Computed values

r²SCAN+rVV10 gives Hg2TeBr3 in P21/c an average Bader charge of Hg of 0.52 e, an average Bader charge of Te of 0.31 e and an average Bader charge of Br of -0.45 e.
r²SCAN+rVV10 predicts that an InTaO4(010) [P2/c]/InBO3(10-11) [R-3c] junction has a work of separation (WoS) of 1.47 J/m², a minimum interfacial distance of 2.10 Å and an interface dipole Δ of 0.266 eV.
r²SCAN+rVV10 and r²SCAN gives AlSiSe in R-3m, no. 166 an electron Fröhlich coupling constant of 0.374, an electron polaron stabilization energy of 16 meV, a polaron-renormalized electron effective mass of 0.70 mₑ, a valence-band Fröhlich constant of 0.392, an E_bind of the hole polaron of 16 meV and an effective mass of the hole polaron of 0.49 mₑ.
HSE06 hybrid DFT predicts that the yttrium ruthenium fluoride YRuF6 in C2/m, no. 12 has a maximum magnitude of the atomic-sphere moment μ(Ru) of 0.65 μB.
r2SCAN meta-GGA gives MgCuAs2 in Fmmm a mass per unit volume of 5.47 g/cc.
DFT (PBEsol) predicts that intermetallic TaW3 in Immm, no. 71 ((001)-plane biaxial strain: +2%, cell clamped out of plane) has a lowest q = 0 optical phonon frequency ν_opt (minus sign if imaginary) of 146.8 1/cm.
r²SCAN+rVV10 gives HgGeS in Pmmn, no. 59 a Δa/a (%) per 1% ΔV/V of 0.13, an axial strain ε_b (%) at a volume strain of 1% of 0.24 and a Δc/c_0 in percent at a ΔV/V_0 of 1% of 0.63.
HSE06 hybrid DFT gives intermetallic ZnHg2Cu3 in P-3m1, no. 164 a N(E) within ~0.2 eV of E_F of 0.194 states/eV per atom.
r²SCAN+rVV10 shifted to the HSE06 gap predicts that the potassium thallium selenide KTlSe in P21/m, no. 11 has a refractive index at 589 nm at 40° to the c axis of 2.69, a real part of the refractive index for E ∥ b at 589 nm of 2.82 and a n(589 nm) at 16° from the a axis of 2.92.
HSE06 hybrid DFT gives the barium tin vanadium oxide Ba2SnVO6 in I4/mmm, no. 139 a maximum magnitude of the atomic-sphere moment μ(V) of 0.79 μB.
r2SCAN meta-GGA predicts that LaMn2SiC in Cmcm has an electric field gradient (EFG) V_zz at lanthanum nuclei of -7.15 ×10²¹ V/m², an EFG asymmetry (La) of 0.09, a magnitude of the La quadrupole coupling constant of 35.6 MHz, a highest pure quadrupole resonance frequency of lanthanum of 7.62 MHz, an electric field gradient (EFG) V_zz at manganese nuclei of 3.68 ×10²¹ V/m² and an EFG asymmetry (Mn) of 0.52.
r2SCAN meta-GGA predicts that intermetallic Sc5Ru4Pd in P4/mmm, no. 123 has an electric field gradient (EFG) V_zz at palladium nuclei of -5.34 ×10²¹ V/m², an EFG asymmetry (Pd) of 0.00, a magnitude of the Pd quadrupole coupling constant of 85.3 MHz and a highest pure quadrupole resonance frequency of palladium of 25.6 MHz.
r2SCAN meta-GGA predicts that Cs2BO3 in P63/mmc, no. 194 has an electron band mass of 11.00 mₑ.
r2SCAN meta-GGA predicts that the strontium palladium phosphide SrPdP in P63/mmc, no. 194 has a N(E) within ~0.2 eV of E_F of 0.529 states/eV per atom, a modulus of rigidity (Hill average) of 36.66 GPa, a Young's modulus (Voigt–Reuss–Hill average) of 95.58 GPa, a c11 of 156.8 GPa, a c12 of 88.28 GPa and a c13 of 39.31 GPa.
r²SCAN+rVV10 predicts that Ge/Sb site exchange in hexagonal GeSb4Te7 (charge: 0) has a total energy change on exchanging the positions of two nearby atoms of 0.07 eV.
r2SCAN meta-GGA predicts that intermetallic MoInSn in Fddd, no. 70 has a bulk resistivity times mean free path along the axis where the product is largest of 35.9 ×10⁻¹⁶ Ω m².
r2SCAN meta-GGA gives the palladium silicide PdSi in P4/nmm, no. 129 a real part ε_1 of the complex permittivity for 633 nm light of 5.3 and an imaginary dielectric function ε_2(633 nm) of 16.
r2SCAN meta-GGA gives RbCa2IO6 in Pnnm, no. 58 a magnitude of the Ca quadrupole coupling constant of 2.38 MHz, a highest pure quadrupole resonance frequency of calcium of 0.507 MHz, an electric field gradient (EFG) V_zz at iodine nuclei of -2.02 ×10²¹ V/m², an EFG asymmetry (I) of 0.23, a magnitude of the I quadrupole coupling constant of 33.5 MHz and a highest pure quadrupole resonance frequency of iodine of 9.95 MHz.
r²SCAN+rVV10 predicts that Al at the Co position in C15 TiCo2 in Fd-3m, no. 227 (1/16 substitution) has a substitutional energy of -0.81 eV.
r2SCAN meta-GGA predicts that intermetallic VPdAu in C2/c, no. 15 has a 44 component of the elastic stiffness tensor in Voigt notation of 72.1 GPa, a 55 component of the elastic stiffness tensor in Voigt notation of 29.9 GPa, a 66 component of the elastic stiffness tensor in Voigt notation of 84.9 GPa, a 15 component of the elastic stiffness tensor in Voigt notation of 15.9 GPa, a 25 component of the elastic stiffness tensor in Voigt notation of -21.1 GPa and a 35 component of the elastic stiffness tensor in Voigt notation of -30.2 GPa.
r2SCAN meta-GGA predicts that KY3ThCoNi2C9 in Pmn21, no. 31 has a shear modulus G of 45 GPa and a modulus of elasticity of 117 GPa.
r2SCAN meta-GGA gives ordered ScRh2Ge0.5Si0.5 in Amm2, no. 38 (remark: metallic, and in good metals electrons carry most of the heat) a Pugh's ratio B/G of 2.33, a compressional wave velocity of 5.77 km/s, a shear wave velocity of 3.01 km/s, a mean sound velocity v_m of 3.37 km/s, a Debye temperature of 405 K and a κ_ph,min of 1.1 W m⁻¹ K⁻¹.
r2SCAN meta-GGA predicts that Na3Cr2PuS6 in C2/m has an average Bader charge of Na of 0.86 e, an average Bader charge of Cr of 1.41 e, an average Bader charge of Pu of 1.80 e and an average Bader charge of S of -1.20 e.
DFT (PBEsol) gives ordered Rb0.5K0.5TlBr1.5Cl0.5 in Pm, no. 6 a modulus of rigidity (Hill average) of 7.50 GPa, a Young's modulus (Voigt–Reuss–Hill average) of 19.76 GPa, a highest Gamma-point phonon wavenumber of the calculated cell of 121.3 1/cm, a mixing energy relative to RbKTl2Cl4 and RbKTl2Br4 in the P2/m structure of 3.588 meV/atom, a Poisson's ratio (Hill) of 0.317 and an aggregate compressional wave velocity V_P of 2.434 km/s.
HSE06 hybrid DFT gives trigonal weberite Na2MnGaF7 a computed E_g^dir of 4.65 eV.
r2SCAN meta-GGA gives the (001) surface of ZrMnNi in Amm2 a γ_surf of 2.09 J/m².
TM gives intermetallic Sc4PdHg in P4/mmm, no. 123 an atomic volume of 21.3 Å³ per atom.
r²SCAN with HSE06 band edges gives a Se vacancy in bismuth copper palladium selenide BiCuPdSe3 in P212121, no. 19 (4a (0.23, 0.13, 0.91)) (remark: further charges may be stable) a 0–0 transition energy for electron capture starting from charge state +1 of 0.71 eV, a relaxation energy E_rel (electron capture, initial charge +1) of 0.46 eV, an avg. phonon energy (e⁻ capture at q = +1) of 5 meV, a Huang–Rhys factor S (lower bound, electron capture, q = +1) of 93.8 and a classical barrier for electron capture by multiphonon emission at a center of charge +1 of 0.03 eV.
r²SCAN+U+rVV10 predicts that the chromium titanium chloride CrTiCl6 in C2/c, no. 15 has an E_f of -1.66 eV/atom.
GW (G0W0 from r²SCAN) gives TaSbO4 in Pnna a computed E_g^dir of 4.74 eV, a Z(VBM) of 0.77, a CBM quasiparticle weight Z of 0.81, a computed fundamental gap including spin–orbit effects of 4.59 eV and a computed minimum direct band gap with spin-orbit coupling of 4.67 eV. As measured, TaSbO4 (Pna21) has a band gap of 3.7 eV (powder, diffuse reflectance).
SevenNet-0 (machine-learned potential) predicts that a neutral Ga vacancy (5-fold site) in intermetallic Sr3Zn8Ga3 in P-1, no. 2 (relative to the pure elements, supercell of 28 atoms) has a formation energy E_f of 0.96 eV.
r²SCAN+rVV10 with HSE06 band edges gives a NbSe3(001) [P21/m] contact to Al2TiO5(010) [Cmcm] (remark: this method failed a lab check: a barrier's change between two metals on one substrate) an E_c − E_F at the interface of 0.466 eV and an E_F − E_v at the interface of 4.26 eV.